Q: What does r²SCAN with HSE06 band edges give for Sn vacancy in SnB4O7 (space group Pmn21) (remark: further charges may be stable)?
A: The transition level above valence band (-1/-2) is 1.23 eV and the transition level below conduction band (-1/-2) is 3.57 eV.

Q: What does r2SCAN meta-GGA give for Ni3Pd3S8 (space group R-3m)?
A: The resistivity times mean free path along worst axis is 24.3 ×10⁻¹⁶ Ω m² and the spin polarisation of current is 38 %.

Q: What does r2SCAN meta-GGA give for Sc6In2C (space group Fm-3m)?
A: The nearest neighbours (Sc–C) is 2.22 Å and the nearest neighbours (Sc–In) is 3.21 Å.

Task: estimate the r²SCAN+U+rVV10 result for NiO2 (space group P6_3mc) (for T = 300 K).
Answer: frequency below which heat is carried in 100 nm grains (50%) 209 cm-1 and frequency below which heat is carried in 100 nm grains (90%) 394 cm-1

Task: estimate the r²SCAN+U result for PbMoP2O8 (space group C2/c).
Answer: Curie Weiss temperature 694 K

Q: What does r²SCAN with HSE06 band edges give for an Ir-site vacancy in IrPS (space group P2_13) (remark: further charges may be stable)?
A: The unpaired electrons (charge +3) is 0.00, the unpaired electrons (charge +2) is 1, the unpaired electrons (charge -1) is 2, the unpaired electrons (charge -2) is 1 and the unpaired electrons (charge -3) is 0.00.

Q: What does r²SCAN with HSE06 band edges give for As on O's site in Dy2O3 (space group Ia-3) (remark: further charges may be stable; 4f levels left out)?
A: The transition level above valence band (+3/+1) is 2.00 eV, the transition level below conduction band (+3/+1) is 3.49 eV, the transition level above valence band (+1/-1) is 3.38 eV and the transition level below conduction band (+1/-1) is 2.10 eV.

Q: What does r2SCAN meta-GGA give for Mg5CuAg4 (space group P4/mmm)?
A: The volume is 17.4 Å³/atom.

Q: What does r2SCAN meta-GGA give for Cs2LaPu3O12 (space group C2/m)?
A: The energy above hull is 24 meV/atom, the cohesive energy is 5.47 eV/atom, the density is 6.73 g/cm³ and the formation energy with spin-orbit coupling is -2.827 eV/atom.

Task: estimate the HSE06 hybrid DFT result for MoMn2Ga (space group Fm-3m) (remark: doubtful).
Answer: calculated band gap 0.00 eV

Q: What does HSE06+D3(BJ) give for Bi2Te3-type In2Te3 (space group R-3m) (+1.5% [11-20] uniaxial strain)?
A: The density of states within about 0.2 eV of the Fermi level is 0.171 states/eV per atom, the energy relative to the unstrained cell is 1.305 meV/atom and the uniaxial stress, positive in tension is 0.943 GPa.

Task: estimate the r²SCAN+rVV10 result for Cs2MgInSb2 (space group Ibam).
Answer: interband ε2 (0.5 eV) 0.02, interband ε2 (0.75 eV) 0.07, interband ε2 (1 eV) 0.62, interband ε2 (1.25 eV) 7.2, interband ε2 (1.5 eV) 8.4 and interband ε2 (2 eV) 12

Task: estimate the r²SCAN+U result for Rb3WF8 (space group Cmc2_1).
Answer: energy of formation -3.00 eV/atom

Task: estimate the r²SCAN+D3(BJ) result for beta-GaSe (space group P63/mmc) (-1% uniaxial strain along [0001]).
Answer: volume 24.3 Å³/atom
In experiments on unstrained GaSe (P63/mmc), the volume is 24.24 Å³/atom (diffraction).

Task: estimate the r²SCAN with HSE06 band edges result for O-site F in dolomite-type BaTi(BO3)2 (optimal growth conditions for forming the defect) (remark: further charges may be stable; The perfect crystal gains by a distortion that a defect or a carrier set off in another calculation, so it is probably unstable at 0 K, and these numbers are for the undistorted form).
Answer: formation energy with Fermi level in mid gap -0.22 eV

Q: What does r²SCAN+rVV10 give for F-43m GaAs(110) covered by P-4m2 InGaAs2(100) [zincblende (110)]?
A: The work of separation is 1.63 J/m², the shortest distance across is 2.43 Å and the interface dipole is 0.0687 eV.

Task: estimate the r2SCAN meta-GGA result for Sr2CuPtO6 (space group P2_1/c).
Answer: states at Fermi level with spin-orbit coupling 0.47 per eV per atom

Q: What does r²SCAN+rVV10 with HSE06 band edges give for Hg-site Li in ordered Hg0.25Zn0.75Te (space group Pmn2_1) (optimal growth conditions for forming the defect)?
A: The formation energy with Fermi level at valence band top (charge 0) is 0.66 eV and the formation energy with Fermi level at valence band top (charge -1) is 0.70 eV.

Task: estimate the mBEEF result for CrPd4 (space group I4/m) (remark: not the ground state).
Answer: density of states within about 0.4 eV of the Fermi level 1.076 states/eV per atom, spin polarisation near the Fermi level 51.68 % and largest spin moment on one atom 3.528 μB

Task: estimate the r2SCAN meta-GGA result for CoRh2InB (space group P4/mmm).
Answer: states at the Fermi level 0.38 per eV per atom

Q: What does HSE06 hybrid DFT give for Ta3AlC2 MAX phase?
A: The lowest optical phonon at the zone centre (negative if imaginary) is 50.73 cm⁻¹.

Q: What does r2SCAN meta-GGA give for RbOsV2O8 (space group C2/m)?
A: The energy above hull is 6 meV/atom, the cohesive energy is 5.53 eV/atom, the density is 4.18 g/cm³ and the formation energy with spin-orbit coupling is -2.119 eV/atom.

Task: estimate the r2SCAN meta-GGA result for Co3SnB (space group Pm-3m).
Answer: net moment 0.56 μB/atom

Task: estimate the r²SCAN+rVV10 result for amorphous Si55B23Al22 oxynitride with 50% N (remark: a learned potential made the glass).
Answer: electronic dielectric constant 3.18 and static dielectric constant 6.64

Task: estimate the r2SCAN meta-GGA result for CuPt2Se4 (space group Fd-3m).
Answer: unscreened plasma energy of free electrons 3.24 eV, lowest plasmon 19.95 eV, sunlight absorbed by an opaque piece 54 %, daylight through a 10 nm film 26 % and mean interband ε2 from 800 to 2500 nm 11

Task: estimate the r²SCAN+rVV10 result for KNbOBr2Cl2 (space group C2).
Answer: quadrupole coupling size (Cl) 16.1 MHz and highest NQR line (Cl) 8.31 MHz

Task: estimate the r²SCAN+rVV10 result for Li3Pa3Se8 (space group R-3m).
Answer: magnetisation 0.061 T and spin polarisation at Fermi level 100 %

Q: What does r²SCAN + spin-orbit coupling give for conduction-band electrons in geversite (PtSb2) (remark: The undoped crystal's own electrons and holes change the coefficient by 10 μV/K or more up to 10¹⁹ per cm³ at 300 K, up to 10²⁰ at 600 K and up to 10²⁰ at 900 K, and the second set's often at heavier doping and lower temperature too. Those values, of which some even have their sign reversed, hang on the gap, and on giving electrons and holes the same relaxation time. HSE06 gives these bands a gap of 0.11 eV)?
A: The Seebeck coefficient at 900 K (doping 1e+18 per cm³) is 45 μV/K, the Seebeck coefficient at 900 K (doping 1e+19 per cm³) is 38 μV/K, the Seebeck coefficient at 900 K (doping 1e+20 per cm³) is -28 μV/K and the Seebeck coefficient at 900 K (doping 1e+21 per cm³) is -109 μV/K.

Q: What does DFT (PBEsol) give for ordered Ti2NbGa0.5Al0.5H (space group I4/mmm)?
A: The energy of formation is -0.39 eV/atom.

Task: estimate the r2SCAN meta-GGA result for Y2Zr2O7 (space group C2/m).
Answer: energy above hull 127 meV/atom, cohesive energy 7.30 eV/atom and density 4.37 g/cm³

Task: estimate the r2SCAN meta-GGA result for Sc4Pt2ZnGa (space group R-3m).
Answer: states at Fermi level with spin-orbit coupling 0.45 per eV per atom

Q: What does r²SCAN+rVV10 give for AsTeSe (space group C2/m) (remark: has imaginary modes; without LO-TO splitting)?
A: The top optical phonon is 276 cm-1.